Computed values

Compound, Space group, Functional, Result, experiment
Ca3F16Li8Mg, "Pmm2, no. 25", "r2SCAN, harmonic", "S_vib(298 K, r2SCAN) 543 J/(mol K); r2SCAN frequency of the softest cell-doubling mode (imaginary shown as negative) 17 cm⁻¹; maximum Γ-point phonon frequency ω_max (r²SCAN, no non-analytic term correction) 632 cm⁻¹; r²SCAN mean phonon frequency 311 cm⁻¹; DFT-r2SCAN zero point energy 57.9 meV atom⁻¹; largest imaginary phonon frequency (r2SCAN, given as negative, 0 if none) 0 cm⁻¹", -
KMgP, "P4/nmm, no. 129", "r2SCAN, harmonic", "S_vib(298 K, r2SCAN) 90.9 J/(mol K); r2SCAN frequency of the softest cell-doubling mode (imaginary shown as negative) 44 cm⁻¹; maximum Γ-point phonon frequency ω_max (r²SCAN, no non-analytic term correction) 347 cm⁻¹; r²SCAN mean phonon frequency 194 cm⁻¹; DFT-r2SCAN zero point energy 36.1 meV atom⁻¹; largest imaginary phonon frequency (r2SCAN, given as negative, 0 if none) 0 cm⁻¹", -
BBe2Co2Ni, "P-3m1, no. 164", "r2SCAN, harmonic", "S_vib(298 K, r2SCAN) 98.4 J/(mol K); r2SCAN frequency of the softest cell-doubling mode (imaginary shown as negative) 160 cm⁻¹; maximum Γ-point phonon frequency ω_max (r²SCAN, no non-analytic term correction) 556 cm⁻¹; r²SCAN mean phonon frequency 367 cm⁻¹; DFT-r2SCAN zero point energy 68.3 meV atom⁻¹; largest imaginary phonon frequency (r2SCAN, given as negative, 0 if none) 0 cm⁻¹", -
Ca2ISb, "R-3m, no. 166", "r2SCAN+rVV10, harmonic", "S_vib(298 K, r2SCAN) 172.4 J/(mol K); r2SCAN frequency of the softest cell-doubling mode (imaginary shown as negative) 37 cm⁻¹; maximum Γ-point phonon frequency ω_max (r²SCAN, no non-analytic term correction) 210 cm⁻¹; r²SCAN mean phonon frequency 118 cm⁻¹; DFT-r2SCAN zero point energy 21.9 meV atom⁻¹; band-edge frequency ratio f_upper/f_lower of the first phononic bandgap calculated with r2SCAN (1 if no gap exists) 1.47", -
CsCuO, "Cmcm, no. 63", "r2SCAN+rVV10, harmonic", "S_vib(298 K, r2SCAN) 113.4 J/(mol K); r2SCAN frequency of the softest cell-doubling mode (imaginary shown as negative) 23 cm⁻¹; maximum Γ-point phonon frequency ω_max (r²SCAN, no non-analytic term correction) 633 cm⁻¹; r²SCAN mean phonon frequency 211 cm⁻¹; DFT-r2SCAN zero point energy 39.3 meV atom⁻¹; band-edge frequency ratio f_upper/f_lower of the first phononic bandgap calculated with r2SCAN (1 if no gap exists) 1.18", -
CFGdN2, "Cmcm, no. 63", "harmonic phonons (r2SCAN, with PBEsol's Born charges)", "S_vib(298 K, r2SCAN) 97.5 J/(mol K); r2SCAN frequency of the softest cell-doubling mode (imaginary shown as negative) 56 cm⁻¹; maximum Γ-point phonon frequency ω_max (r²SCAN, no non-analytic term correction) 2094 cm⁻¹; r²SCAN mean phonon frequency 495 cm⁻¹; DFT-r2SCAN zero point energy 92.1 meV atom⁻¹; largest imaginary phonon frequency (r2SCAN, given as negative, 0 if none) 0 cm⁻¹", -
H3HfNi, "Cmcm, no. 63", "r2SCAN, harmonic", "S_vib(298 K, r2SCAN) 74.5 J/(mol K); r2SCAN frequency of the softest cell-doubling mode (imaginary shown as negative) 66 cm⁻¹; maximum Γ-point phonon frequency ω_max (r²SCAN, no non-analytic term correction) 1365 cm⁻¹; r²SCAN mean phonon frequency 720 cm⁻¹; DFT-r2SCAN zero point energy 133.8 meV atom⁻¹; largest imaginary phonon frequency (r2SCAN, given as negative, 0 if none) 0 cm⁻¹", -
1T-Li2NiO2, -, "harmonic phonons (r2SCAN, with PBE+U's Born charges)", "S_vib(298 K, r2SCAN) 72.5 J/(mol K); r2SCAN frequency of the softest cell-doubling mode (imaginary shown as negative) 117 cm⁻¹; maximum Γ-point phonon frequency ω_max (r²SCAN, no non-analytic term correction) 591 cm⁻¹; r²SCAN mean phonon frequency 406 cm⁻¹; DFT-r2SCAN zero point energy 75.6 meV atom⁻¹; largest imaginary phonon frequency (r2SCAN, given as negative, 0 if none) 0 cm⁻¹", -
MgNpO4, Cmmm, "harmonic phonons (r2SCAN, with PBE+U's Born charges)", "S_vib(298 K, r2SCAN) 120.0 J/(mol K); r2SCAN frequency of the softest cell-doubling mode (imaginary shown as negative) 44 cm⁻¹; maximum Γ-point phonon frequency ω_max (r²SCAN, no non-analytic term correction) 735 cm⁻¹; r²SCAN mean phonon frequency 341 cm⁻¹; DFT-r2SCAN zero point energy 63.5 meV atom⁻¹; largest imaginary phonon frequency (r2SCAN, given as negative, 0 if none) 0 cm⁻¹", -
Li2O (dilithium oxide), "Fm-3m, no. 225", "r2SCAN, harmonic", "S_vib(298 K, r2SCAN) 35.7 J/(mol K); r2SCAN frequency of the softest cell-doubling mode (imaginary shown as negative) 247 cm⁻¹; maximum Γ-point phonon frequency ω_max (r²SCAN, no non-analytic term correction) 546 cm⁻¹; r²SCAN mean phonon frequency 445 cm⁻¹; DFT-r2SCAN zero point energy 82.8 meV atom⁻¹; largest imaginary phonon frequency (r2SCAN, given as negative, 0 if none) 0 cm⁻¹", "standard entropy 37.57 J/(mol K) (298 K), highest zone-centre phonon 520 cm⁻¹ (antifluorite, powder, Raman spectroscopy)"
O6Pb2SbTm, "C2/c, no. 15", "r2SCAN, harmonic", "S_vib(298 K, r2SCAN) 272 J/(mol K); r2SCAN frequency of the softest cell-doubling mode (imaginary shown as negative) 27 cm⁻¹; maximum Γ-point phonon frequency ω_max (r²SCAN, no non-analytic term correction) 746 cm⁻¹; r²SCAN mean phonon frequency 284 cm⁻¹; DFT-r2SCAN zero point energy 52.8 meV atom⁻¹; largest imaginary phonon frequency (r2SCAN, given as negative, 0 if none) 0 cm⁻¹", -
AuRbTe, "P6_3/mmc, no. 194", "r2SCAN+rVV10, harmonic", "S_vib(298 K, r2SCAN) 155.4 J/(mol K); r2SCAN frequency of the softest cell-doubling mode (imaginary shown as negative) 22 cm⁻¹; maximum Γ-point phonon frequency ω_max (r²SCAN, no non-analytic term correction) 114 cm⁻¹; r²SCAN mean phonon frequency 80 cm⁻¹; DFT-r2SCAN zero point energy 14.8 meV atom⁻¹; band-edge frequency ratio f_upper/f_lower of the first phononic bandgap calculated with r2SCAN (1 if no gap exists) 1.1", -